hexagonal GaTe [P6₃/mmc, no. 194] / AMSET without the carriers' screening of phonons (r2SCAN's bands fitted to HSE06's, with spin-orbit coupling) / mobility of holes at 300 K by AMSET 339 cm²/(V s) / Seebeck coefficient with 10¹⁹ holes per cm³ at 300 K by AMSET 159 μV/K / mobility of holes at 300 K by AMSET along the second-best axis 156 cm²/(V s) / rate at which polar phonons scatter holes in the pure crystal at 300 K 19.8 per ps / share of polar phonons in the pure crystal's scattering of holes at 300 K 86 % / ratio of the best axis's peak power factor with holes at 300 K by AMSET to the worst axis's at that doping 3.8 [expt.: GaTe (C2/m): hole mobility 27.78 cm²/(V s) (single crystal, 9.4e+15 carriers per cm³, 295 K, Hall mobility, van der Pauw Hall effect)]